First-principles data

| formula | symmetry | system | method | remark | result | experimental value |
|---|---|---|---|---|---|---|
| potassium pentachloronitrosylruthenate(II) | Pnma, no. 62 | - | r2SCAN meta-GGA | - | K0 16 GPa | - |
| lanthanum yttrium oxide | P21/m, no. 11 | - | DD-RSH-CAM+SOC | - | theoretical Eg^dir 5.665 eV | - |
| Pd4Pt5Rh | P4/mmm, no. 123 | - | r2SCAN meta-GGA | - | plasma frequency 6.31 eV; vF,rms 3.95 ×10⁵ m/s; bulk resistivity × electron mean free path 5.91 ×10⁻¹⁶ Ω m²; minimum plasma energy ħω_p 5.39 eV; largest intraband plasma frequency 6.73 eV; product of bulk resistivity and mean free path (ρ0λ) along the optimal axis 5.14 ×10⁻¹⁶ Ω m² | - |
| N2Si2Te | Cmc21, no. 36 | - | HSE06 hybrid DFT | - | HSE06 hole complexity factor 1.2; smallest principal hole effective mass (HSE06) 0.36 m_0; HSE06 hole effective mass along the heaviest direction 1.38 m_0; minimum vertical separation between the two highest valence bands near the VBM (HSE06) 0.68 eV; assured hole complexity factor calculated with the HSE06 hybrid functional 1.2; assured hole density-of-states effective mass (HSE06) 0.56 m_0 | - |
| MgTe3Zn2 | Cc, no. 9 | - | r2SCAN+rVV10 | - | shear elastic modulus 19.7 GPa; Young's modulus E 51.9 GPa; Poisson's ratio 0.32; ρ 4.99 g/cm3; B 47.0 GPa; universal elastic anisotropy (AU) 0.75 | - |
| Ca2LaZn | P4mm, no. 99 | - | r2SCAN meta-GGA | - | Fermi-level density of states 0.62 per eV per atom | - |
| AsAu2PZr | P4/nmm, no. 129 | - | r2SCAN+rVV10 | - | ρ 10.58 g/cm3; E_hull (compound itself excluded from the hull) 126 meV per atom; cohesion energy 4.55 eV/atom; DOS at EF 0.19 per eV per atom | - |
| Pd5Pt4 | I4/mmm | - | r2SCAN meta-GGA | - | width of the photon-energy range with hyperbolic dispersion 0.00 eV; average interband ε₂ between 800 and 2500 nm 38 | - |
| IrSb2 | P21/c, no. 14 | - | HSE06 hybrid DFT | - | theoretical band-gap energy 0.76 eV | band gap 0.98 eV (polycrystal, from high-temperature transport measurements) |
| TlPbTeBr | R3m | - | r2SCAN meta-GGA | - | minimum optical phonon frequency ω_min at the Γ point (imaginary modes negative) 37.51 cm-1; directionally averaged lattice thermal conductivity κL at 300 K 0.401 W m-1 K-1; phonon thermal conductivity perpendicular to the c-axis at 300 K 0.424 W m-1 K-1; c-axis κ_lat at 300 K 0.354 W m-1 K-1; isotropic average of the lattice thermal conductivity tensor at 300 K in the absence of isotopic disorder 0.401 W m-1 K-1 | - |
| scandium vanadate | C2/m, no. 12 | - | r2SCAN meta-GGA | has imaginary modes; without LO-TO splitting | highest-frequency Γ mode without LO–TO splitting 935 cm-1 | ScVO4 (I41/a): highest zone-centre phonon 826.1 cm⁻¹ (powder, Raman) |
| AgCuTiSe3 | P21/m | - | r2SCAN meta-GGA | - | electron density-of-states effective mass 3.5 m_0; 300 K effective density of conduction-band states NC 1.6e+20 cm⁻³; energy separation to the next conduction band 0.04 eV; hole effective mass 0.43 m_0; hole density-of-states effective mass 1.0 m_0; VB effective density of states at 300 K 2.5e+19 cm⁻³ | - |
| F6Na2Th(11-20) surface | P-31m, no. 162 | d_slab = 11.3 Å | r2SCAN-L | - | VBM depth below vacuum 7.82 eV | - |
| Ta2MoS6 | C2/m | - | r2SCAN+rVV10 | - | modulus of the molybdenum nuclear quadrupole coupling e²Qq/h 5.53 MHz; max. NQR freq. (Mo) 1.64 MHz | - |
| FeMn4Sn3 | P-31m, no. 162 | - | r2SCAN meta-GGA | - | shear elastic modulus 33 GPa; Young's modulus E 83 GPa | - |
| Au2BiPd9 | P4/mmm, no. 123 | - | r2SCAN meta-GGA | - | CIE 1976 lightness 83; redness (a*) 0.00; CIELAB b* 4; C* 4 | - |
| Heusler Co2MnGa | Fm-3m | Pd substituting for Mn, 1 in 8 | MS-PBEl | doubtful | total spin magnetic moment of the cell 31.46 μB | - |
| O3PY3 | C2/m, no. 12 | holes | HSE06 with spin–orbit coupling | - | S (600 K, doping 1e+18 cm⁻³) 641 μV/K; S (600 K, doping 1e+19 cm⁻³) 443 μV/K; S (600 K, doping 1e+20 cm⁻³) 248 μV/K; S (600 K, doping 1e+21 cm⁻³) 76 μV/K | - |
| CuBr (110) (F-43m)/ZnSnAs2 (110) (I-42d) interface | - | - | r2SCAN+rVV10 | - | interface separation work (W_sep) 0.84 J m⁻²; shortest cross-interface distance d_min 2.28 Å; interface dipole 0.05 eV | - |
| Ga2Mg2S2Se3 | P-3m1, no. 164 | temperature: 300 K | r2SCAN+rVV10 | - | lattice thermal conductivity along the a axis 12 W m-1 K-1; κL along b 12 W m-1 K-1; κ_lat (c axis) 1.2 W m-1 K-1 | - |
| Ca3Ga9In2 | Immm, no. 71 | - | r2SCAN meta-GGA | - | per-atom electron population of the occupied In(5s) states 1.1; mean energy of the filled indium 5s states measured from the Fermi level -5.44 eV; per-atom electron population of the occupied In(5p) states 2.0; mean energy of the filled indium 5p states measured from the Fermi level -3.77 eV; per-atom electron population of the occupied Ga(4s) states 1.2; mean energy of the filled gallium 4s states measured from the Fermi level -6.36 eV | - |
| PdRhSnZn | F-43m, no. 216 | - | r2SCAN meta-GGA | - | R(450 nm) 33 %; R(550 nm) 40 %; R(633 nm) 43 %; R(650 nm) 45 % | - |
| C38-type manganese aluminum germanide | - | +2% biaxial strain parallel to (110), zero out-of-plane strain | r2SCAN meta-GGA | without LO-TO splitting | highest-frequency Γ mode without LO–TO splitting 318 cm-1 | - |
| Ag3AsK3P | R3m, no. 160 | - | HSE06 hybrid DFT | - | theoretical band-gap energy 1.80 eV | - |
| SrSnS2 | Pmn21 | - | r2SCAN+rVV10 | - | second-order elastic constant C44 16.5 GPa; second-order elastic constant C55 49.5 GPa; second-order elastic constant C66 16.5 GPa | - |
| AgBa2O6Sb | I4/m, no. 87 | - | r2SCAN meta-GGA | - | Pugh ratio (K/G) 2.60; longitudinal sound velocity 4.99 km/s; transverse sound velocity 2.52 km/s; mean sound velocity vm 2.82 km/s; Debye temperature θD 344 K; κ_min 0.93 W m-1 K-1 | - |
| Al9Ir3Sr2 | Cmcm, no. 63 | - | r2SCAN meta-GGA | - | worst-axis ρ0λ 110 ×10⁻¹⁶ Ω m² | - |
| B8O3Sc7 | R-3m, no. 166 | - | r2SCAN meta-GGA | - | K0 193 GPa | - |
| K2SrSnS4 | I-42m | -4.5% biaxial strain in the (001) plane, other dimensions held | r2SCAN meta-GGA | - | strain energy per atom 21.86 meV per atom; average in-plane stress (tensile positive) -3.258 GPa | - |
| Au2SrYZn2 | P-3m1, no. 164 | - | r2SCAN meta-GGA | - | second-order elastic constant C11 116 GPa; second-order elastic constant C12 71.4 GPa; second-order elastic constant C13 42.5 GPa; second-order elastic constant C33 73.9 GPa; second-order elastic constant C44 14.5 GPa; second-order elastic constant C14 2.1 GPa | - |
| Ag2Cu9Y | R-3m, no. 166 | - | r2SCAN meta-GGA | - | imaginary part of the interband dielectric function at 3 eV 9.8; imaginary part of the interband dielectric function at 5 eV 4.6 | - |
| AgNb3O8 | Ibam | at 300 K | r2SCAN meta-GGA | - | median free path of the heat carriers 1.8 nm; median speed of heat-carrying phonons 2.3 km/s; median heat-carrier lifetime 0.78 ps | - |